Calculated properties

At the DFT-r2SCAN level, Zr6ZnBi in Pm-3 shows an ε$_2$^inter(0.5 eV) of 101, an ε$_2$^inter(0.75 eV) of 61, an ε$_2$^inter(1 eV) of 58, an ε$_2$^inter(1.25 eV) of 39, an ε$_2$^inter(1.5 eV) of 29 and an ε$_2$^inter(2 eV) of 21.

According to SevenNet-0 (machine-learned potential), Ca$_2$AgCd in Fm$\bar{3}$m has a lowest optical phonon frequency at Γ (imaginary shown as negative) of 50.51 cm⁻¹.

According to DFT-HSE06, CuSnSb in F$\bar{4}$3m has a calculated band gap of 0.00 eV.

At the r2SCAN+rVV10 with HSE06 band edges level, $\mathrm{V_{Se}}$ in CaYCuTeSe$_2$ in Cmcm (remark: further charges may be stable) shows a (2+/+) double donor level above the valence band of 0.43 eV, a (2+/+) double donor level below the conduction band of 1.04 eV, a (+/0) donor level above the valence band of 0.55 eV and a (+/0) donor level below the conduction band of 0.91 eV.

According to DFT-HSE06, PdSnF$_6$ in R$\bar{3}$m has a calculated min. direct gap of 2.866 eV and a m$_h$* (harmonic average over directions) of 1.837 m₀.

At the DFT-r2SCAN level, TiGeO$_4$ in I$\bar{4}$m2 (-3% equibiaxial strain in (001)) shows a V/N of 10.8 A^3/atom.

According to r2SCAN+rVV10, KFeZrSe$_3$ in P2$_1$/m has a shortest Fe–Se bond length of 2.42 Å, a shortest Zr–Se bond length of 2.70 Å and a shortest K–Se bond length of 3.23 Å.

According to DFT-HSE06, K2NaNbO8 in I-42m has a calculated band gap of 4.62 eV.

According to r2SCAN+rVV10, CsCaI$_2$Br in P4/mmm has an E$_{hull}$ of 22 meV atom⁻¹, a cohesive energy (E$_{coh}$) of 3.44 eV/atom, a volumetric mass density of 3.97 g/cm^3 and a DFT+SOC formation energy of -1.956 eV/atom. Measurements on CsCaI2Br (phase not stated) find a density of 3.9 g/cm³ (single crystal, Eu-doped).

At the GLLB-SC level, C$_{10}$H$_{14}$O$_4$Pt in P$\bar{1}$ (remark: doubtful) shows a m$_h$* (harmonic average over directions) of 2.719 m₀.

According to DFT-r2SCAN, HfZrCo$_2$As$_2$ in P$\bar{4}$m2 (in the HfZrIr$_2$As$_2$ lattice) (remark: without LO-TO splitting) has an ω$_{max}$(Γ) of 212 cm⁻¹.

According to r2SCAN+U, Ra$_2$CrPuO$_6$ in Fm$\bar{3}$m has an E$_{hull}$ of 3 meV atom⁻¹, a volumetric mass density of 9.51 g/cm^3 and a DFT+SOC formation energy of -3.013 eV/atom.

At the DFT-r2SCAN level, the $\mathrm{N_{S}}$-$\mathrm{V_{S}}$ associate in 2H-molybdenum disulfide in P6$_3$/mmc shows a (+/0) donor level above the valence band of 0.06 eV and a (0/−) acceptor level above the valence band of 0.54 eV.

According to DFT-r2SCAN, Fe2CoSn in F-43m has a calculated band gap of 0.00 eV.

At the r2SCAN+U level, RbU3O9 in Cmmm shows an average electron effective mass of 28.00 m₀.

According to PBEsol+DMFT, Ag$_2$CuAlSe$_4$ in I$\bar{4}$ (+3.6% uniaxial deformation along [001], cell otherwise fixed) has a max. long-lived d moment (PM state) of 0.025 μ_B, a largest instantaneous d-shell magnetic moment of 0.398 μ_B and a ratio of the quasiparticle effective mass to the band mass of 1.004.

According to r2SCAN+U, Li6CuB4O10 in P-1, #2 has a Θ$_{CW}$ of -1.6 K.

According to r2SCAN+rVV10, 1T-TiS2 in P-3m1 has a V/N of 19.3 A^3/atom. Measurements on TiS2 (P-3m1) find a volume of 18.96 Å³/atom (diffraction).

At the DFT-HSE06 level, $\mathrm{N_{Se}}$ in CdIn$_4$P$_4$Se in R3m shows a (0/−) acceptor level above the valence band of 0.06 eV and a (0/−) acceptor level below the conduction band of 1.19 eV.

According to r2SCAN+D3(BJ), orthorhombic silicon diselenide (under an applied pressure of 0.5 GPa) has a relative volume variation of -3.608 %.

At the DFT-HSE06 level, BaSrAlTaO$_6$ in F$\bar{4}$3m shows a net spin moment of 0.00 μ_B/atom.

According to r2SCAN+rVV10, MnSn3Se4 in Cmmm (remark: metallic, and in good metals electrons carry most of the heat) has a bulk/shear modulus ratio of 1.98, a longitudinal acoustic velocity of 4.06 km/s, a transverse wave speed c$_T$ of 2.23 km/s, an average sound velocity of 2.48 km/s, a T$_D$ of 253 K and a minimum lattice thermal conductivity κ$_{min}$ of 0.55 W/m·K.

At the HSE06+SOC level, LiIrSn$_4$ in I4/mcm shows an undoped conductivity σ divided by scattering time τ at 300 K of 120 ×10¹⁸ per Ω m s, an undoped conductivity σ divided by scattering time τ at 600 K of 140 ×10¹⁸ per Ω m s and an undoped conductivity σ divided by scattering time τ at 900 K of 150 ×10¹⁸ per Ω m s.

At the r2SCAN+U level, MgFeSiO4 in Pnma (at 600 K) shows a cutoff frequency for 50% of the phonon heat transport of 81 cm⁻¹ and a cutoff frequency for 90% of the phonon heat transport of 274 cm⁻¹.